Computed values

## Ca4FeMg3O24Si8 in P1
r2SCAN+U results
shear modulus μ: 67.9 GPa
Young's modulus (Y): 170 GPa
Poisson ratio (ν): 0.25
crystal density: 3.37 g/cm3
incompressibility K: 111 GPa
universal anisotropy index A^U: 0.42

## O7PVZn2 in Cm
DFT (r2SCAN) results
shear modulus μ: 34.0 GPa
Young's modulus (Y): 93.3 GPa
Poisson ratio (ν): 0.37
crystal density: 4.33 g/cm3
incompressibility K: 110 GPa
universal anisotropy index A^U: 2.4

## Ga4Ir5Nb in P4/mmm
DFT (r2SCAN) results
shear modulus μ: 96.8 GPa
Young's modulus (Y): 258 GPa
Poisson ratio (ν): 0.33
crystal density: 15.6 g/cm3
incompressibility K: 256 GPa
universal anisotropy index A^U: 0.35

## GaMgPtSc in F-43m
DFT (r2SCAN) results
shear modulus μ: 38.2 GPa
Young's modulus (Y): 102 GPa
Poisson ratio (ν): 0.34
crystal density: 8.06 g/cm3
incompressibility K: 106 GPa
universal anisotropy index A^U: 3.1

## tetragonal InTe2Tl
r2SCAN+rVV10 results
shear modulus μ: 15.8 GPa
Young's modulus (Y): 39.6 GPa
Poisson ratio (ν): 0.26
crystal density: 7.27 g/cm3
incompressibility K: 26.6 GPa
universal anisotropy index A^U: 0.24
observed: bulk modulus = 19.4 GPa (tetragonal TlSe-type (B37), powder, high-pressure synchrotron XRD)

## Al4Se7Sn in Pc
r2SCAN+rVV10 results
shear modulus μ: 17.7 GPa
Young's modulus (Y): 44.9 GPa
Poisson ratio (ν): 0.27
crystal density: 4.08 g/cm3
incompressibility K: 32.3 GPa
universal anisotropy index A^U: 0.74

## Ge6Ir7Tm4 in Im-3m
DFT (r2SCAN) results
shear modulus μ: 110 GPa
Young's modulus (Y): 274 GPa
Poisson ratio (ν): 0.25
crystal density: 14.3 g/cm3
incompressibility K: 181 GPa
universal anisotropy index A^U: 0.02

## calcite-type BInO3 in R-3c
r2SCAN+rVV10 results
shear modulus μ: 78 GPa
Young's modulus (Y): 205 GPa

## PtRuZr6 in I4/mmm
DFT (r2SCAN) results
shear modulus μ: 44.5 GPa
Young's modulus (Y): 119 GPa
Poisson ratio (ν): 0.34
crystal density: 8.57 g/cm3
incompressibility K: 121 GPa
universal anisotropy index A^U: 0.53

## BCaSi in P-6m2
DFT (r2SCAN) results
shear modulus μ: 86.9 GPa
Young's modulus (Y): 202 GPa
Poisson ratio (ν): 0.16
crystal density: 2.75 g/cm3
incompressibility K: 95.1 GPa
universal anisotropy index A^U: 0.31

## Al2MgO8V3 in R-3m
DFT (r2SCAN) results
shear modulus μ: 103 GPa
Young's modulus (Y): 265 GPa

## Ca3MgSr4 in P4/mmm
DFT (r2SCAN) results
shear modulus μ: 8.2 GPa
Young's modulus (Y): 20.8 GPa
Poisson ratio (ν): 0.28
crystal density: 2.20 g/cm3
incompressibility K: 15.6 GPa
universal anisotropy index A^U: 2.0